Simulation summary

1. Zr2Zn2Sn (space group Cm, #8): r2SCAN calculated bandgap 0.00 eV
2. LaYGaSi (space group Amm2): SCAN calculated bandgap 0.00 eV
3. Pt4Au (space group I4/m, #87): PBEsol+SOC calculated bandgap 0.00 eV
4. RbGaHf2O6 (space group P4/mmm, #123): r2SCAN calculated bandgap 2.19 eV
5. Fr2NpO3 (space group Cmc21, #36): HSE06 calculated bandgap 2.50 eV
6. Zr6CN5 (space group R32, #155): PBEsol calculated bandgap 0.00 eV
7. SrNbP2O8 (space group C2/m): r2SCAN+D3(BJ)-ATM calculated bandgap 0.00 eV
8. ZrPSe (space group Immm, #71): HSE06 calculated bandgap 0.00 eV
9. ordered ScSe0.25S0.75 (space group Cmmm, #65): HSE06 calculated bandgap 0.00 eV
10. C10H12Br2CuN4O2 (space group P-1, #2), under 4 GPa pressure: HSE06+D3(BJ) calculated bandgap 2.21 eV
11. HgIn4As4Se (space group R3m): HSE06 calculated bandgap 0.30 eV
12. Zr2SeS2 (space group C2/m, #12): HSE06 calculated bandgap 0.00 eV
13. Au2HgSiS3Te (space group Cm, #8), under biaxial strain of +2.25% in the (001) plane: HSE06 calculated bandgap 0.99 eV
14. Zn3Mo2O9 (space group P21/m, #11): HSEsol calculated bandgap 4.67 eV
15. Bi2O3 (space group P3221): DD-r2SCANH with spin-orbit coupling calculated bandgap 4.40 eV; vs experimental value: Bi2O3 (α, monoclinic, P21/c): band gap = 2.85 eV
16. Sr2MnSnO6 (space group P4/mmm): HSE06 calculated bandgap 1.68 eV
17. Ca3Pb (space group Pm-3m): r2SCAN calculated bandgap 0.00 eV
18. rhombohedral Bi, -1.5% [11-20] uniaxial strain: HSE06 calculated bandgap 0.00 eV; vs experimental value: unstrained Bi (R-3m): smallest direct gap = 0.01 eV (0 K, L-point gap of a semimetal, indirect band overlap)
19. ErCl3 (space group C2/m, #12): SCAN (remark: 4f levels left out) calculated bandgap 5.42 eV
20. Co3SnTe5 (space group P2/m, #10): r2SCAN calculated bandgap 0.00 eV
21. BaTb2Te4 (space group Pnma, #62): HSE06 (remark: 4f levels left out) calculated bandgap 1.34 eV
22. U2Ir3Zn (space group P63/mmc, #194): r2SCAN calculated bandgap 0.00 eV
23. ilmenite-type AgSbO3: HSE06 calculated bandgap 1.80 eV; vs experimental value: optical gap = 2.5 eV (at room temperature, by spectroscopic ellipsometry, on a pressed pellet)
24. MgPd5Ag2 (space group I4/mmm, #139): PBEsol calculated bandgap 0.00 eV